Calculated properties

formula & space group & system & measured & method & remark & volume [Å³/atom] \\
\hline
C2HgN2 & I-42d & P = 2 GPa & C2HgN2 (I-42d) at ambient pressure: volume 20.90 Å³/atom (diffraction) & PET-OMAD-S+D3(BJ) (machine-learned potential) & - & 17.2 \\
Li2Ga2SeS3 & C2 & - & - & WC & - & 20.8 \\
LiLuC2O6 & R-3 & +2.4% uniaxial strain along [0001] & - & r²SCAN & - & 10.6 \\
C10H10N2O3 & P2_1 & - & - & r2SCAN+rVV10 & - & 9.2 \\
Ca3Cu2 & P-3m1 & - & - & GGA-PBEsol & - & 25.7 \\
ZnSe & I4/m & - & ZnSe (F-43m): volume 22.55 Å³/atom (diffraction) & GGA-PBEsol & - & 26.8 \\
Fe2CoMn2Ni & P4mm & - & - & GGA-PBEsol & doubtful & 10.3 \\
MoCo2Zn2 & Cmmm & - & - & r²SCAN & - & 13.3 \\
Ca15PbHfO3(SeO3)15 & P1 & - & - & GGA-PBEsol & - & 13.9 \\
YTa2Fe3 & P4/mmm & - & - & r²SCAN & - & 15.8 \\
Zr2NiGa3 & R-3m & - & - & GGA-PBEsol & - & 15.8 \\
HfTiS2 & Imm2 & - & - & GGA-PBEsol & - & 15.6 \\